Calculated properties

Ba2ReH7 [Cm, monoclinic]; HSE; volume: 14.4 Å³ per atom
ordered Ge0.5Si0.5O2 [Cmmm, orthorhombic]; r²SCAN+rVV10; volume: 8.5 Å³ per atom
PtTeClF [P-1]; rVV10; volume: 21.4 Å³ per atom
ScZrAg [Cmcm, orthorhombic]; r²SCAN; volume: 21.1 Å³ per atom
Cu2CoSbO5 [P2_1/c, monoclinic]; r²SCAN+U+rVV10; volume: 12.0 Å³ per atom
Cu2GaMnSe4 [I-42m, tetragonal]; GGA-PBEsol; volume: 21.5 Å³ per atom
SrMgSn [P-62m, hexagonal]; r²SCAN; volume: 29.7 Å³ per atom; vs experiment: SrMgSn (Pnma): volume = 29.35 Å³/atom (diffraction)
gallium sesquisulfide [C2/m, monoclinic]; HSE06+D3(BJ); volume: 21.8 Å³ per atom; vs experiment: Ga2S3 (Cc): volume = 21.34 Å³/atom (294 K, diffraction)
Ti2RuO5 [Pmn21]; r²SCAN+U; volume: 10.7 Å³ per atom
NiAgPd2In2 [P3m1, trigonal], -1% biaxial strain in the (11-20) plane; GGA-PBEsol; volume: 15.7 Å³ per atom
Sr2Fe3O6Te [I4/mmm, tetragonal]; HSE; volume: 19.9 Å³ per atom
Hg5MgS4Te2 [P3m1, trigonal]; PBEsol+D3; volume: 27.1 Å³ per atom
Cu2GeSSe2 [Cmc2_1, orthorhombic]; GGA-PBEsol; volume: 20.2 Å³ per atom
CaCuI [P-3m1, trigonal]; r²SCAN; volume: 30.1 Å³ per atom
ScPd2Al [P4/mmm, tetragonal]; r²SCAN; volume: 16.1 Å³ per atom
MnNi2Al3 [P4/mmm, tetragonal]; r²SCAN; volume: 12.4 Å³ per atom